Calculated properties

MACE-MPA-0 (machine-learned potential) predicts that KNaNb2O6 in Cm (remark: doubtful; without LO-TO splitting) has a highest phonon wavenumber at q = 0 (without LO–TO splitting) of 852 cm⁻¹.
DFT (PBEsol) gives HfTaNb2C4 in Cmmm (remark: without LO-TO splitting) a highest phonon wavenumber at q = 0 (without LO–TO splitting) of 707 cm⁻¹.
HSE06 hybrid DFT predicts that Cs6NbP4 in P63mc has a max abs(m) in P atomic spheres of 0.17 μ_B and a max abs(m) in Nb atomic spheres of 0.11 μ_B.
r2SCAN meta-GGA gives CoRuSi in P4/nmm a distance between the nearest cobalt and silicon atoms of 2.33 Å and a distance between the nearest ruthenium and silicon atoms of 2.36 Å.
r2SCAN meta-GGA predicts that a self-trapped electron polaron in Ba(NO3)Cl in Pnma has a self-trapping energy of 1.30 eV, an E_c − E_t of 3.06 eV, a strain energy of the distorted lattice of 1.76 eV and a hopping barrier of 0.54 eV.
r2SCAN meta-GGA gives AlOsO4 in Cmmm an incompressibility of 241 GPa.
When ZnO (P63mc) is measured, the volume is 11.90 Å³/atom (298 K, diffraction). AM05 predicts that zinc oxide in Pm-3n has a V/N of 15 Å³ per atom.
r2SCAN meta-GGA gives Y2Rh4Cu2B in I4/mmm a resistivity–mean free path product along the worst axis of 33.3 ×10⁻¹⁶ Ω m².
r2SCAN meta-GGA gives PrRuSn in Pnma a mean atoms-in-molecules (AIM) basin volume for Pr of 21.4 Å3, a mean atoms-in-molecules (AIM) basin volume for Ru of 23.4 Å3 and a mean atoms-in-molecules (AIM) basin volume for Sn of 24.0 Å3.
r2SCAN+U+rVV10 gives RbCaVBr6 in P312 a calculated energy gap of 1.4 eV.
PBEsol+DMFT gives V(Zn)^0 in WFe4Zn in F-43m (24-atom simulation cell) a largest long-lived d-shell local moment in the paramagnetic state of 1.001 μ_B and a maximum instantaneous local moment of a d shell of 2.014 μ_B.
DD-RSH-CAM predicts that V(F) in α-calcium pentafluoroaluminate (site (0.22, 0.02, 0.61), multiplicity 8, Wyckoff letter f) has a trap level E_t − E_v (+/0) of 10.78 eV, a trap depth E_c − E_t (+/0) of 3.59 eV, a trap level E_t − E_v (0/−) of 11.64 eV and a trap depth E_c − E_t (0/−) of 2.73 eV.
PET-OMAD-S (machine-learned potential) gives Pt2PdZn4 in I4/mmm (remark: without LO-TO splitting) a highest phonon wavenumber at q = 0 (without LO–TO splitting) of 242 cm⁻¹.
r2SCAN+rVV10 shifted to the HSE06 gap gives RbCe2SbS8 in Cm a calculated absorption onset relative to the band gap of 0.05 eV, a photon energy at which the direct absorption coefficient reaches 10 μm⁻¹ of 2.17 eV, an α_direct at λ = 589 nm of 7.5 per μm and a theoretical maximum power conversion efficiency of a 0.5 μm thick solar cell from direct absorption of 23.6 %.
r2SCAN+SOC predicts that Mn3FeSi4 in R3 has a magnetic hardness parameter κ of 0.77, an upper limit of the energy product of 164 kJ/m³ and a μ₀M_spin of 0.91 T.
r2SCAN meta-GGA predicts that LaZn2Al2 in P4/nmm has a distance between the nearest zinc and aluminum atoms of 2.51 Å and a distance between the nearest lanthanum and aluminum atoms of 3.30 Å.
r2SCAN+rVV10 with HSE06 band edges predicts that Cu on Cd's site in stannite Cu2CdSiTe4 in I-42m has a trap level E_t − E_v (0/−) of 0.04 eV and a trap depth E_c − E_t (0/−) of 1.25 eV.
r2SCAN meta-GGA predicts that Pd4Pt3Cu2 in C2/m has a Cu-site V_zz of -1.24 ×10²¹ V/m², an EFG asymmetry parameter η at the Cu site of 0.55, an abs(C_Q) for Cu of 6.59 MHz and a highest ν_NQR(Cu) of 3.46 MHz.
Experiment gives Li2In2SiSe6 (Cc) an optical gap of 2.54 eV (at an unstated temperature). HSE06 hybrid DFT predicts that Li2In2SiSe6 in Cc has a calculated smallest direct gap of 2.51 eV.
r2SCAN meta-GGA predicts that the B(Si)–B(Si) pair in c-silicon has a binding energy of the complex (positive = bound) for B(Si)^- + B(Si)^- ⇌ (B(Si)-B(Si))^2- of -1.04 eV.
r2SCAN+U gives Na2MoF5 in C2/c a N_V (300 K) of 9.1e+20 cm^-3 and an energy separation to the next valence band of the same spin of 0.00 eV.
r2SCAN+rVV10 predicts that Mg4Te3S in Pmm2 has a V/N of 30 Å³ per atom.
WC gives SrCa3O4 in Pm-3m a formation energy from the elements of -3.1 eV/atom.
As measured, TiSi2 (Cmcm) has a density of 3.9 g/cm³ (C49). r2SCAN meta-GGA predicts that C49 titanium disilicide in Cmcm has a crystal density of 4.07 g/cm3, a ΔE vs. competing phases of -16 meV per atom, a cohesion energy of 5.22 eV/atom and a DOS(E_F) of 0.24 per eV per atom.